Simulation summary

crystal; space group; system; functional; result; expt.
B₂BaS₄; No. 9; calculated at 600 K; r2SCAN; "lattice thermal conductivity (κ_l) along [100] 0.72 W m-1 K-1; b-axis lattice thermal conductivity 0.50 W m-1 K-1; LTC along the c-axis 1.4 W m-1 K-1"; -
Ag₈YZn₄; No. 139; -; r2SCAN; resistivity × MFP, worst axis 12.3 ×10⁻¹⁶ Ω m²; -
α-BrNTi; No. 59; Al-for-Ti substitution, in equilibrium with the host's decomposition products; r2SCAN+rVV10 with HSE06 band edges; "E_form at the VBM (q = +1) 2.32 eV; E_form at the VBM (q = -1) 2.38 eV"; -
argutite (GeO₂); -; -; HSEsol; "elastic stiffness c33 627 GPa; elastic stiffness c44 166 GPa; elastic stiffness c66 276 GPa"; C33 = 599.4 GPa (single crystal, ultrasonics), C44 = 161.5 GPa (single crystal, ultrasonics), C66 = 258.4 GPa (single crystal, ultrasonics)
Pb₂Pd₃Te; No. 63; -; r2SCAN; magnetic moment per atom 0.00 μ_B/atom; -
AsAuO₂Ti₄; No. 187; -; r2SCAN; DOS near E_F (about ±0.2 eV) 0.445 states/eV per atom; -
fluorite-type Al₂Au; -; -; r2SCAN; "plasma energy 7.77 eV; root-mean-square Fermi velocity 11.9 ×10⁵ m/s; product of resistivity and mean free path 10.1 ×10⁻¹⁶ Ω m²"; -
AlPd₂Y₅; No. 140; -; r2SCAN; magnetic moment per atom 0.09 μ_B/atom; -